## half-Heusler HfPtGe, under uniaxial strain of +1.6% in the [001] direction
r2SCAN meta-GGA results
remark: doubtful
me*: 1.02 mₑ

## GaAlP2 in R3m, on the lattice of GaAlAs2
vdW-DF-cx results
me*: 0.10 mₑ

## ZnTe in F-43m
PBEsol+D3(BJ) results
me*: 0.09 mₑ
expt.: electron mass 0.13 m_e

## K2NiF4-type strontium orthostannate in I4/mmm
r2SCAN meta-GGA results
me*: 0.38 mₑ

## ordered In₀.₅Ga₀.₅As in R3m, keeping the InGaP₂ lattice
GGA-PBEsol results
remark: doubtful: the gap is so narrow that the bands may be inverted
me*: 0.03 mₑ

## HfZrN₂O in Cm, (010) plane strained biaxially by +4.5%
GGA-PBEsol results
me*: 2.20 mₑ

## omeiite (OsAs₂)
GGA-PBEsol results
remark: doubtful
me*: 0.81 mₑ

## K₂BiCPO₇ in P2₁/m, under uniaxial strain of +1.5% in the [100] direction
optB88-vdW results
me*: 1.07 mₑ